First-principles data

DFT (PBEsol) gives NaBaBi (space group F4̄3m, no. 216) a V/N of 41.7 Å³ per atom. In the lab, NaBaBi (P-62m) shows a volume of 36.16 Å³/atom (diffraction).
r2SCAN meta-GGA predicts that fergusonite-type NdTaO₄ has a V/N of 13.3 Å³ per atom. Measurements on it find a volume of 13.06 Å³/atom (diffraction).
DFT-LDA gives Al4Te3SeAt4 (space group P1) (at 1 GPa) a V/N of 32.6 Å³ per atom.
HSE06 hybrid DFT predicts that NiAuCu₂Sn₈ (space group I4/mmm, no. 139) has a V/N of 22.6 Å³ per atom.
LAK predicts that ZrAgAl (space group P-6m2) has a V/N of 19.5 Å³ per atom.
DFT-LDA gives LaNi₂Ga (space group P6₃/mmc, no. 194) a V/N of 17.2 Å³ per atom.
r2SCAN meta-GGA predicts that rock-salt YbS (space group Fm-3m) has a V/N of 21.5 Å³ per atom. Experimentally, YbS (Fm-3m) has a volume of 22.87 Å³/atom (diffraction).
r2SCAN+rVV10 gives Ga₂SnTe (space group I4̄2d, no. 122) a V/N of 29.5 Å³ per atom.